Computed values

We ran PBEsol on Pb3SSe2 in P-3m1 (+0.75% biaxial strain in the (0001) plane) (remark: without LO-TO splitting) and found that its highest-frequency Γ mode without LO–TO splitting is 198 1/cm.
When the (001) surface of lanthanum platinum borocarbide (LaPt2B2C) in I4/mmm (outermost layer B, subsurface 2 Pt) is calculated with r2SCAN, the work function φ is 5.3 eV.
We ran r2SCAN+rVV10 on 1L antimonene/Cu (111) and found that its work of adhesion W_adh for rigid separation is 1.23 J/m2, its interfacial spacing is 2.40 angstrom, its contact work function is 5.03 eV and its vacuum level shift on adding the 2D layer is -0.837 eV.
We ran PBEsol on In5Sn2 in C2/m and found that its E_f is 0.0 eV/atom.
We ran r2SCAN on Pb4Zr3TiO12 in Pm and found that its calculated band gap of the nonpolar reference structure is 2.86 eV.
We ran HSE06 on La5BiSb4 in R-3m and found that its calculated band gap Eg is 0.0 eV.
When antisite Si on the N sublattice next to an O interstitial in beta-silicon nitride in P63/m is calculated with HSE06 (remark: Si_N–O_i(+3) can rearrange into a lower defect; the host may rearrange around Si_N–O_i(+3); Si_N–O_i can rearrange into a lower defect), the pairing energy (positive if bound) for Fermi energy at the valence band edge is 4.65 eV.
We ran PBEsol on PtNiSi in P3m1 and found that its minimum optical phonon frequency ω_min at the Γ point (imaginary modes negative) is 97.14 1/cm, its phonon-limited in-plane resistivity ρab at 300 K is 10.84 μΩ·cm, its 300 K lattice-scattering resistivity along c is 12.33 μΩ·cm, its λe-ph is 0.252 and its electron mean free path λ (300 K) is 11.11 nm. When PtNiSi (P-62m) is measured, the resistivity is 273 μΩ cm (polycrystal, 300 K, four-probe).